Calculated properties

Formula, Symmetry, System, measured, Method, Remark, Result
TiPd2, I4/mmm, -, -, r²SCAN, -, volume 15.3 Å^3/atom
A15 Zr3Au, Pm-3n, -, volume 20.64 Å³/atom (diffraction), PBEsol, -, volume 20.2 Å^3/atom
Ag2SrO2, #141, hole carriers, -, HSE06 + spin-orbit coupling, -, highest power factor normalised by the relaxation time at room temperature 9.3 ×10¹⁰ W/(m K² s); highest power factor normalised by the relaxation time at 600 K 18 ×10¹⁰ W/(m K² s); highest power factor normalised by the relaxation time at 900 K 21 ×10¹⁰ W/(m K² s)
C11H11NO2, #11, -, -, r2SCAN+rVV10, -, E_form -0.13 eV/atom
PdCdF6, #148, -, -, r²SCAN, -, occupation n_4d per Cd atom 9.9; occupied Cd 4d band center relative to the valence band maximum -5.35 eV; occupation n_4d per Pd atom 7.5; occupied Pd 4d band center relative to the valence band maximum -3.24 eV; occupation n_2p per F atom 5.6; occupied F 2p band center relative to the valence band maximum -2.65 eV
"P63/mmc PtSb(10-10) on Fm-3m NaH(100), fit 2", -, -, -, r2SCAN+rVV10, -, shortest distance across the interface 1.89 Å; interface dipole (ID) 1.14 eV
C7H4O3Pb, P21/c, -, -, r2SCAN+rVV10 shifted to the HSE06 gap, -, "E_onset (direct absorption, α = 1/μm) 3.82 eV; computed onset energy in excess of the band gap Eg 0.23 eV; E_onset (direct absorption, α = 10/μm) 4.10 eV; linear absorption coefficient (direct transitions, 589 nm) 0.00 per μm; ideal solar cell efficiency for a 0.5 μm thick absorber with direct absorption only 0.3 %"
Pd4S(100) [P-421c] on Si3N4(10-10) [P31c], -, -, -, r2SCAN+rVV10 with HSE06 band edges, this method failed a lab check: a barrier's change between two metals on one substrate, n-type Schottky barrier 4.57 eV; p-type Schottky barrier 1.57 eV
FeZrHfGe2, #12, -, -, r²SCAN, "metallic, and in good metals electrons carry most of the heat", "bulk/shear modulus ratio 1.73; longitudinal sound velocity 5.20 km/s; vt 2.97 km/s; mean acoustic wave velocity 3.30 km/s; characteristic Debye temperature Θ 382 K; κph,min 0.94 W/mK"
Au2Ag2PtPd2, #12, -, -, r²SCAN, -, imaginary part of the interband dielectric function at 3 eV 10; imaginary part of the interband dielectric function at 5 eV 4.9
(11-20) AlGa3N4 surface, #160, film thickness 6.3 Å, -, HSE06, -, surface energy 2.03 J m-2
TaS3(10-2) [P21/m] deposited on RuB2(110) [Pmmn], -, -, -, r2SCAN+rVV10, -, work of separation 0.97 J m-2; shortest distance across the interface 1.88 Å; work function difference (film minus the substrate) -0.58 eV
film of Bi2O2Te(103) [I4/mmm] on GaAs(110) [F-43m], -, -, -, r2SCAN+rVV10 with HSE06 band edges, -, valence band offset Ev(film) − Ev(substrate) -0.0122 eV; conduction band offset Ec(film) − Ec(substrate) -1.12 eV
Ca8AsP3I4, R-3m, -, -, r2SCAN+rVV10, -, energy above the hull (EAH) 1 meV per atom; cohesive energy per atom 3.97 eV/atom; density 3.50 g/cm^3; formation enthalpy with spin-orbit coupling -1.640 eV/atom
ReSnS4, #12, -, -, r2SCAN+rVV10, -, density 5.607 g/cm^3; average nearest-neighbour interatomic distance 2.446 Å; a 12.95 Å; cell length b 3.578 Å; cell length c 6.327 Å; β (conventional cell) 119.0 °
Gd2SrO4, #227, "Y_Sr, 1 out of 4", -, PBEsol, -, ΔE_sub 0.38 eV
Cu2Na2TeO6, #12, -, -, r²SCAN, -, magnetic moment 0.00 μB per atom
CeRhTe, F-43m, -, -, HSE06, -, computed min. direct gap 1.52 eV
film of ZrO2(100) [P42/nmc] on CdTe(110) [F-43m], -, -, -, r2SCAN+rVV10 with HSE06 band edges, -, valence band offset Ev(film) − Ev(substrate) -2.41 eV; conduction band offset Ec(film) − Ec(substrate) 1.99 eV
C6H8Cl2CuN4, #2, -, -, r2SCAN+rVV10, -, shear modulus 7.8 GPa; Young's modulus 20.4 GPa; Poisson's ratio 0.31; density 2.07 g/cm^3; modulus of hydrostatic compression 17.5 GPa; universal anisotropy index A^U 2.0
Zn2SSe, #8, +0.5% [100] uniaxial strain, -, HSE06@PBE, -, computed lowest direct bandgap 2.690 eV
alpha-AlF3, #167, H_i, -, HSE06, -, (+/0) level relative to the valence band maximum 6.86 eV; (+/0) level's depth below the conduction band minimum 3.66 eV; (0/−) level relative to the valence band maximum 7.86 eV; (0/−) level's depth below the conduction band minimum 2.67 eV
NaLiAu2Pb2Te4, P2, -2% uniaxial strain along [100], -, HSE06, -, lowest optical phonon frequency at Γ (imaginary shown as negative) 25.34 cm^-1
Heusler Co2TiSn, Fm-3m, -, volume 13.91 Å³/atom (diffraction), r2SCAN+rVV10, -, volume 13.8 Å^3/atom